Calculated properties

- Na6ZnS4 in P63mc, #186: r2SCAN+rVV10 (remark: without LO-TO splitting) maximum zone-center phonon frequency (no LO-TO splitting) 314 cm⁻¹
- AlB2-type tantalum diboride: DFT-PBEsol (remark: without LO-TO splitting) maximum zone-center phonon frequency (no LO-TO splitting) 823 cm⁻¹
- α-calcium fluoride, at 8 GPa: DFT-PBEsol (remark: without LO-TO splitting) maximum zone-center phonon frequency (no LO-TO splitting) 361 cm⁻¹; vs lab value: CaF2 (fluorite, Fm-3m) at ambient pressure: highest zone-centre phonon = 323 cm⁻¹ (single crystal, 300 K, Raman spectroscopy)
- TiMoN in P3m1, #156: PET-OMat-S (machine-learned potential) (remark: without LO-TO splitting) maximum zone-center phonon frequency (no LO-TO splitting) 577 cm⁻¹
- Mg5ScAl7Si5N18 in P1: DFT-r2SCAN (remark: without LO-TO splitting) maximum zone-center phonon frequency (no LO-TO splitting) 958 cm⁻¹
- potassium chloride, at 8 GPa: PET-OMAD-S (machine-learned potential) (remark: without LO-TO splitting) maximum zone-center phonon frequency (no LO-TO splitting) 228 cm⁻¹; vs lab value: KCl (Fm-3m) at ambient pressure: highest zone-centre phonon = 145.4 cm⁻¹
- TaWMo2 in Fm-3m, #225: DFT-PBEsol (remark: without LO-TO splitting) maximum zone-center phonon frequency (no LO-TO splitting) 236 cm⁻¹
- LuZrF7 in P21, #4: DFT-r2SCAN (remark: without LO-TO splitting) maximum zone-center phonon frequency (no LO-TO splitting) 642 cm⁻¹
- indium phosphide, +1.5% uniaxial strain along [001]: DFT-PBEsol (remark: without LO-TO splitting) maximum zone-center phonon frequency (no LO-TO splitting) 295 cm⁻¹; vs lab value: unstrained InP (zincblende, F-43m): highest zone-centre phonon = 308.2 cm⁻¹ (4.2 K, quoted from earlier work)
- BeZnSeTe in P3m1: PET-OMat-S+D3(BJ) (machine-learned potential) (remark: without LO-TO splitting) maximum zone-center phonon frequency (no LO-TO splitting) 520 cm⁻¹
- L12 Ag3In, -0.5% biaxial strain in the (001) plane: DFT-PBEsol (remark: without LO-TO splitting) maximum zone-center phonon frequency (no LO-TO splitting) 157 cm⁻¹
- Y2Zr3O9 in P1, #1: DFT-r2SCAN (remark: without LO-TO splitting) maximum zone-center phonon frequency (no LO-TO splitting) 685 cm⁻¹
- B1 potassium iodide, at 4 GPa: PET-OMAD-S (machine-learned potential) (remark: without LO-TO splitting) maximum zone-center phonon frequency (no LO-TO splitting) 150 cm⁻¹; vs lab value: KI (Fm-3m): highest zone-centre phonon = 101 cm⁻¹ (film, far-infrared transmission)
- rock salt barium sulfide in Fm-3m, #225: DFT-PBEsol (remark: without LO-TO splitting) maximum zone-center phonon frequency (no LO-TO splitting) 147 cm⁻¹; vs lab value: highest zone-centre phonon = 150 cm⁻¹ (infrared reflection TO mode)
- Cs3GaWO6 in P1: DFT-r2SCAN (remark: without LO-TO splitting) maximum zone-center phonon frequency (no LO-TO splitting) 931 cm⁻¹
- YInN2 in P-4m2, #115: PET-OMat-S+D3(BJ) (machine-learned potential) (remark: without LO-TO splitting) maximum zone-center phonon frequency (no LO-TO splitting) 558 cm⁻¹
- wurtzite boron phosphide: PET-OMat-S+D3(BJ) (machine-learned potential) (remark: without LO-TO splitting) maximum zone-center phonon frequency (no LO-TO splitting) 820 cm⁻¹; vs lab value: BP (zinc blende, F-43m): highest zone-centre phonon = 794 cm⁻¹ (300 K, Raman scattering)
- WVC2 in Pmm2, #25: DFT-r2SCAN (remark: without LO-TO splitting) maximum zone-center phonon frequency (no LO-TO splitting) 649 cm⁻¹
- AgCuSn2 in P-3m1, #164: DFT-PBEsol (remark: without LO-TO splitting) maximum zone-center phonon frequency (no LO-TO splitting) 207 cm⁻¹
- NaScTi2O6 in Pmc21, #26: DFT-HSE06 (remark: without LO-TO splitting) maximum zone-center phonon frequency (no LO-TO splitting) 838 cm⁻¹
- chalcopyrite lithium gallium telluride: PET-OMAD-S (machine-learned potential) (remark: without LO-TO splitting) maximum zone-center phonon frequency (no LO-TO splitting) 325 cm⁻¹; vs lab value: highest zone-centre phonon = 340 cm⁻¹ (Raman and infrared spectra)
- GaSi2P in R3m, #160: DFT-r2SCAN (remark: without LO-TO splitting) maximum zone-center phonon frequency (no LO-TO splitting) 511 cm⁻¹
- TaW2 in I4/mmm: DFT (LDA) (remark: without LO-TO splitting) maximum zone-center phonon frequency (no LO-TO splitting) 212 cm⁻¹
- AlB2N2P in I-4m2, #119: PET-MAD-S 1.6 (machine-learned potential) (remark: without LO-TO splitting) maximum zone-center phonon frequency (no LO-TO splitting) 947 cm⁻¹
- TaSiC2 in P-4m2: DFT-PBEsol (remark: without LO-TO splitting) maximum zone-center phonon frequency (no LO-TO splitting) 802 cm⁻¹
- TiCuAl in I4mm: DFT-PBEsol (remark: without LO-TO splitting) maximum zone-center phonon frequency (no LO-TO splitting) 305 cm⁻¹
- beta-brass (CuZn) in Pm-3m, #221, +1% biaxial strain in the (111) plane: MACE-MPA-0 (machine-learned potential) (remark: without LO-TO splitting) maximum zone-center phonon frequency (no LO-TO splitting) 190 cm⁻¹
- LaAgCdP2 in P3m1, #156: DFT-r2SCAN (remark: without LO-TO splitting) maximum zone-center phonon frequency (no LO-TO splitting) 281 cm⁻¹
- rock salt calcium sulfide in Fm-3m, #225, at 3 GPa: DFT-PBEsol (remark: without LO-TO splitting) maximum zone-center phonon frequency (no LO-TO splitting) 254 cm⁻¹; vs lab value: CaS (Fm-3m) at ambient pressure: highest zone-centre phonon = 229 cm⁻¹ (single crystal, infrared reflection)
- In2Ga2SSe3 in P3m1, -3% uniaxial strain along [11-20]: SevenNet-0+D3(BJ) (machine-learned potential) (remark: without LO-TO splitting) maximum zone-center phonon frequency (no LO-TO splitting) 271 cm⁻¹
- antiperovskite Sc3AlC in Pm-3m, #221: PET-OMAD-S (machine-learned potential) (remark: without LO-TO splitting) maximum zone-center phonon frequency (no LO-TO splitting) 450 cm⁻¹
- Ra2SrI6 in I4/mmm, #139: r2SCAN+rVV10 (remark: without LO-TO splitting) maximum zone-center phonon frequency (no LO-TO splitting) 111 cm⁻¹